Crystal	Symmetry	System	Method	Theoretical lowest direct band-gap energy E_dir [eV]	measured
zinc-blende silicon carbide	-	at p = 10 GPa	HSE06@PBE	5.829	SiC (3C, F-43m) at ambient pressure: smallest direct gap = 6.0 eV (298 K)
ZnTe	F-43m	-1.5% biaxial strain in the (110) plane, other dimensions held	PBE	1.436	unstrained ZnTe (F-43m): band gap = 2.26 eV
LiI	P63/mmc	-	HSE06	5.291	LiI (Fm-3m): band gap = 5.9 eV
ordered Mg₀.₅Zn₀.₅O	P3m1, no. 156	-	GW (G0W0 from PBE)	3.562	Mg0.5Zn0.5O (alloy, P63mc): band gap = 4.5 eV (film)